Calculated properties

Within HSE06+D3, Cl (Cmce, #64) (+1.5% uniaxial strain parallel to [100]) is found to have a unit-cell parameter a of 6.841 angstrom, a mean nearest-neighbour distance of 1.971 angstrom, a shortest center-to-vertex distance in the Cl coordination polyhedron of 1.971 angstrom and a longest Cl bond length in the first coordination shell of 1.971 angstrom. As measured, Cl (Cmce) has a = 6.29, b = 4.5, c = 8.21 Å (diffraction, on the paper's own axes).
Cr2B (I4/mcm) (at 1.5 GPa) was studied in DFT-r2SCAN, where its density of states N(E) averaged over approximately EF ± 0.2 eV equals 0.742 states/eV per atom.
Within DFT-HSE06, BiPtRb (C2/m, #12) is found to have a calculated fundamental gap including spin–orbit effects of 0.00 eV.
Ca6EuO(PO4)4 (R-3m) was studied in DFT-r2SCAN, where its electron band mass equals 0.63 m0.
Within DFT-r2SCAN, ScZn6Zr2 (P6/mmm, #191) is found to have an enthalpy of formation of -0.37 eV atom⁻¹.
Within DFT-r2SCAN, B20 FeGe (P213) is found to have an enthalpy of formation of 0.11 eV atom⁻¹.
Cs2ZrCl4F2 (C2/m) was studied in BSE on r2SCAN, where its linear dichroism at the Cl 1s absorption edge equals 0.23 Mb and its energy of the first Cl K-edge peak below the conduction band minimum (BSE) equals 2.5 eV.
Within r2SCAN+rVV10, antifluorite Br6K2Re is found to have a density of 4.52 g/cm3. Experimentally, it has a density of 4.4 g/cm³ (J1_1 type, X-ray density).
Within r2SCAN+rVV10, MgIn4Bi2 (Cmmm) is found to have a PDOS(EF) of indium 5s orbitals per eV per atom of In of 0.19, a PDOS(EF) of indium 5p orbitals per eV per atom of In of 0.24, a PDOS(EF) of bismuth 6s orbitals per eV per atom of Bi of 0.035 and a PDOS(EF) of bismuth 6p orbitals per eV per atom of Bi of 0.65.
Within DFT-r2SCAN, Au2CaY3 (Pmc21, #26) is found to have an imaginary part of the interband dielectric function at 3 eV of 8.1 and an imaginary part of the interband dielectric function at 5 eV of 6.4.
Within r2SCAN+rVV10, Ba5P2Sb (I4/mcm, #140) is found to have a normalized volume derivative of the magnetic moment, (V/M)(dM/dV) of 0.13 and a bulk modulus B of 29.6 GPa.
Within DFT-HSE06, the (110) surface of Zn2SiO5 (Imm2) (ending in half a plane of O over ZnO, from the bulk band edges) is found to have a surface electron affinity χ of 3.26 eV.